ramsdellite MnO2 in Pnma
functional: r²SCAN
maximum local magnetic moment: 2.46 μB
saturation magnetisation μ_0M_s: 0.00 T
energy of the lowest non-ferromagnetic order relative to the ferromagnetic state: -50 meV per magnetic atom
measured: MnO2 (rutile, P42/mnm): ordered moment 2.34 μB (for Mn, neutron scattering)

Na2In2Bi2Sb5As in Pmn21
functional: phonons at Γ and the response to a field (r²SCAN)
static relative permittivity supplied to AMSET: 18.7
polar phonon effective energy ħω_eff: 12 meV

thiospinel NiFe2S4
functional: r²SCAN
E_form: -0.47 eV atom⁻¹

Rb4In2S5 in P-1
functional: r²SCAN+rVV10
K0: 22 GPa

Tl2Ba4Cu2HgO10 in I4/mmm
functional: HSE06
highest Cu on-site moment magnitude within atom-centered spheres: 0.65 μB

Sr3Al2P4 in C2/c, Mg on Al's site
functional: r²SCAN with HSE06 band edges
remark: further charges may be stable
N_unpaired (q = 0): 1
N_unpaired (q = -1): 0.00

BeAu2SiTe4 in I-4, in the BeAg2SiTe4 lattice
functional: HSE06
calculated minimum vertical band gap: 0.858 eV

Ag2ZrCl6 in R-3, (0001) surface, 11.7 Å film
functional: HSE06
average nearest-neighbor distance: 2.515 angstrom
slab thickness d between the centres of the outermost atoms: 8.850 angstrom
minimum interatomic distance: 2.403 angstrom

Li2Cu2SiTe4 in Pnma, interstitial H
functional: the study of a defect (r²SCAN, against HSE06's band edges)
formation energy of the defect with the Fermi level at mid-gap, under growth conditions that favour it: 1.38 eV

CuMg2O3 in C2/m
functional: r²SCAN
Cu a-axis RMS displacement at 298 K: 0.061 angstrom
square root of the b-axis mean-square displacement of Cu at 298 K: 0.061 angstrom
rms displacement of Cu along c at 298 K: 0.074 angstrom
Mg a-axis RMS displacement at 298 K: 0.067 angstrom
square root of the b-axis mean-square displacement of Mg at 298 K: 0.063 angstrom
rms displacement of Mg along c at 298 K: 0.071 angstrom

monolayer h-BN on PtTe2
functional: r²SCAN+rVV10
unrelaxed separation energy per unit area: 0.250 J/m^2
out-of-plane spacing between the 2D layer and the electrode: 3.62 angstrom
work function Φ of the contact: 4.380 eV
shift of the vacuum level caused by the 2D overlayer: -0.221 eV

InB4P5 in Imm2
functional: SevenNet-0 (machine-learned potential)
lowest optical-branch frequency at the BZ center (negative for an imaginary mode): 74.33 cm^-1

β-V2O5
functional: r²SCAN+rVV10
in-plane conduction-band effective mass: 0.79 m_0
density-of-states mass of conduction electrons: 2.6 m_0
effective DOS Nc (T = 300 K): 1.1e+20 cm⁻³
energy separation between the two lowest conduction bands: 0.07 eV
mh: 3.6 m_0
in-plane hole effective mass: 3.3 m_0

Zn2GaO2N in Cmc21, Mg-on-Ga substitution, in equilibrium with the host's decomposition products
functional: r²SCAN with HSE06 band edges
midgap formation energy: 2.84 eV

La3CuGe3 in Imm2
functional: r²SCAN
magnetization M: 0.00 μ_B/atom

KPrS2 in R-3m, (0001) surface, ending in half a plane of K over S, from the bulk band edges
functional: r²SCAN+rVV10
remark: 4f levels left out
surface ionization energy: 2.57 eV